At the r²SCAN level, RuSi (ruthenium monosilicide) (space group R-3m) shows a calculated bandgap of 0.0 eV. In the lab, RuSi (P213) shows a band gap of 0.26 eV (electrical transport).

At the r²SCAN+U+rVV10 level, Rb$_4$LiMn$_3$Br$_{12}$ (space group Im-3m) shows a Rb 4p orbital occupancy per atom of 6.0, a centre of gravity of the occupied Rb 4p states with respect to the Fermi energy of -9.83 eV, a Mn 3d orbital occupancy per atom of 5.2, a centre of gravity of the occupied Mn 3d states with respect to the Fermi energy of -3.87 eV, a Br 4p orbital occupancy per atom of 5.6 and a centre of gravity of the occupied Br 4p states with respect to the Fermi energy of -1.98 eV.

At the r²SCAN+rVV10 level, AgAl$_5$Se$_8$ (space group P-42m) shows an Ag 4d orbital occupancy per atom of 9.8, a band center ε_4d − E$_{VBM}$ of occupied Ag states of -3.17 eV, an Al 3p orbital occupancy per atom of 1.6, a Se 4p orbital occupancy per atom of 4.6 and a band center ε_4p − E$_{VBM}$ of occupied Se states of -3.27 eV.

At the r²SCAN level, Sr$_2$LaRh$_4$Sn$_3$ (space group P-4m2) shows an average net Bader charge per Sr atom of 1.41 e, an average net Bader charge per La atom of 1.23 e, an average net Bader charge per Rh atom of -1.02 e and an average net Bader charge per Sn atom of 0.01 e.

According to r²SCAN, PbB$_4$O$_7$ (lead tetraborate) (space group Pmn2$_1$) has a maximum TSM electromechanical coupling k² of 1.4 %, a maximum e$_{31}$,f of a clamped film of 0.98 C/m2 and a largest piezoelectric energy harvesting (PEH) figure of merit of 7.5 GPa.

At the r²SCAN level, Zn5GaAl2 (space group Immm) shows a formation enthalpy of 0.1 eV per atom.

According to r²SCAN+U, Sr$_2$VWO$_6$ (space group C2/m) has an electron effective mass perpendicular to the ab plane of 0.40 mₑ and a conduction-band effective mass along b of 3.1 mₑ.

At the r²SCAN+rVV10 level, Tl5I5Br (space group C2/m) shows a calculated band-gap energy (incl. SOC) of 0.00 eV.

At the r²SCAN level, Na$_2$La$_2$Sb$_2$O (space group I4/mmm) shows a net magnetic moment μ of 0.0 μB/atom.

At the HSE level, stannite Cu$_2$CdSiTe$_4$ (-1.2% (110) biaxial strain) shows a calculated E$_g$^dir of 1.288 eV, a hole effective mass (harmonic mean over directions) of 0.230 mₑ, an E$_{strained}$ − E$_{unstrained}$ of 2.517 meV per atom and an average in-plane stress (tensile positive) of -1.154 GPa.

According to r²SCAN with spin–orbit coupling, holes in C7H2Ag2O6 (space group C2/c) has an absolute Seebeck coefficient S(T = 600 K) at doping level N = 1e+18 cm⁻³ of 709 μV K⁻¹, an absolute Seebeck coefficient S(T = 600 K) at doping level N = 1e+19 cm⁻³ of 511 μV K⁻¹, an absolute Seebeck coefficient S(T = 600 K) at doping level N = 1e+20 cm⁻³ of 315 μV K⁻¹ and an absolute Seebeck coefficient S(T = 600 K) at doping level N = 1e+21 cm⁻³ of 136 μV K⁻¹.

According to HSE06 with spin–orbit coupling, electrons in the conduction band of Bi$_3$InO$_6$ (space group R-3) has a maximum power factor divided by relaxation time at 300 K of 7.1 ×10¹⁰ W/(m K² s), a maximum power factor divided by relaxation time at 600 K of 16 ×10¹⁰ W/(m K² s) and a maximum power factor divided by relaxation time at 900 K of 22 ×10¹⁰ W/(m K² s).

At the HSE level, MgTiSn(PO$_4$)$_3$ (space group R3c) shows a calculated bandgap of 2.5 eV.

At the r²SCAN level, Ca$_2$MnIr$_3$Si$_4$ (space group P-4m2) shows a Ca-3d N(E$_F$) per eV per Ca atom of 0.32, a Mn-3d N(E$_F$) per eV per Mn atom of 0.66, an Ir-5d N(E$_F$) per eV per Ir atom of 0.51 and a Si-3p N(E$_F$) per eV per Si atom of 0.38.

According to r²SCAN+U and HSE06, Ni2ZrSnO6 (space group R3) has a highest longitudinal piezoelectric constant e of 0.68 C/m2, a highest longitudinal piezoelectric charge constant d of 3.3 pC/N, a largest shear piezoelectric modulus d of 6.5 pC/N, a magnitude of d$_h$ of 1.8 pC/N, a maximum longitudinal g coefficient of 27.0 mV m/N and a maximum piezoelectric coupling k² for the thickness mode of 1.3 %.

At the r²SCAN level, AlIn$_3$P$_3$Sb (space group Pm) (ε_[100] = +2.4%, uniaxial) shows a distance from indium to the furthest atom in its first coordination sphere of 2.796 Å and a mean strain normal to the load axis of -0.789 %.

At the r²SCAN+rVV10 level, UI₂Br₂ (space group No. 15) shows an energy above the ground-state hull of 30 meV per atom, an atomization energy per atom of 3.68 eV per atom, a ρ of 5.36 g/cm3 and a spin-orbit-corrected formation energy per atom of -1.299 eV per atom. In the lab, UI2Br2 (phase not stated) shows a formation enthalpy of -660.4 kJ/mol, or -1.3689 eV/atom (single crystal, 298 K).

According to r²SCAN, a CeCr$_2$Si$_2$C(0 0 1) slab (space group P4/mmm) (outermost layer Ce, subsurface Si and, on the other side, outermost layer Si, subsurface Cr$_2$C) has a surface energy γ̄ (mean of top and bottom surfaces) of 1.71 J m⁻² and a half the trace of the mean surface stress tensor (tensile positive) of 0.6 N/m.

According to HSE12s, Ag$_3$Al$_5$ (space group P2/m) has an electronic density of states near the Fermi level (within about 0.4 eV) of 0.261 states/eV per atom.

According to optPBE-vdW, a Mg$_{\mathrm{Tl}}$ center in Tl$_2$Pd$_3$Se$_4$ (space group Fmmm) (1 of 8 replaced) has a substitution energy of 0.5 eV.

At the r²SCAN+rVV10 level, C2/m ZnV2O6(10-1) on P4/nbm BaAl2Te4(100) shows an interfacial work of separation of 0.387 J m⁻², a smallest cross-interface atomic separation of 2.73 Å and an interface dipole potential of -0.243 eV.

According to HSE06 with spin–orbit coupling, holes in CuAlSnSe4 (space group I-4) has a maximum power factor divided by relaxation time at 300 K of 11 ×10¹⁰ W/(m K² s), a maximum power factor divided by relaxation time at 600 K of 36 ×10¹⁰ W/(m K² s) and a maximum power factor divided by relaxation time at 900 K of 59 ×10¹⁰ W/(m K² s).

According to HSE, Na$_2$HgSiS$_4$ (space group I-42m) has an average volume per atom of 24 A^3/atom.

According to r²SCAN+rVV10, C$_6$H$_{12}$N$_2$O$_2$S (space group P-1) has a C$_{45}$ of 0.0 GPa, a C$_{46}$ of -0.7 GPa and a C$_{56}$ of -0.6 GPa.